* orthorhombic YPtAu2 (space group Cmcm, no. 63): r2SCAN average QTAIM atomic volume of Y 14.8 Å3, average QTAIM atomic volume of Pt 20.5 Å3, average QTAIM atomic volume of Au 22.4 Å3
* monoclinic CsCaAsS4 (space group P21/m, no. 11): r2SCAN+rVV10 calculated minimum direct energy gap 2.44 eV
* monoclinic CaCu2SnO4 (space group C2/m, no. 12): r2SCAN compression modulus 115 GPa
* (10-10)-oriented trigonal K3NaP2O6F2 surface (space group P-3m1, no. 164), a half-occupied layer of KNa termination above 2 O: r2SCAN surface energy 0.45 J/m^2
* tetragonal Mg2Sc2Cu (space group I4/mmm, no. 139): PBEsol compression modulus 57 GPa
* BaSi2 (space group P4332), -1.2% biaxial strain in the (001) plane: PBEsol atomic volume 24.5 A^3/atom [experiment: unstrained BaSi2 (P-3m1): volume = 25.20 Å³/atom (diffraction)]
* TaN(10-11) [P-62m]/Bi2SiO5(100) [Cmc21] interface: r2SCAN+rVV10 (remark: this method failed a lab check: work of separation) separation work 2.84 J/m^2
* monoclinic NaFeNbS3 (space group P21/m, no. 11): r2SCAN shifted to the HSE06 gap long-wavelength limit of the optical refractive index n∞ 3.34, electronic dielectric constant 11.2, index of refraction n for 589 nm light 3.27, long-wavelength birefringence 1.116, refractive-index anisotropy at 589 nm 1.312, direct absorption onset at α = 1 μm⁻¹ 1.25 eV
* monoclinic Ca3PaNp2N6 (space group C2/m, no. 12): r2SCAN local magnetic moment on Pa 0.14 Bohr magnetons
* hexagonal Y3Zr3Rh9Si2 (space group P-62m, no. 189): r2SCAN D(EF) 0.28 per eV per atom
* monoclinic NiRh (space group C2/m, no. 12): r2SCAN bandwidth of hyperbolic dispersion 0.00 eV, average interband ε₂ between 800 and 2500 nm 66
* rhombohedral Mg2CdZnSe4 (space group R3m, no. 160): r2SCAN static dielectric constant ε0 8.2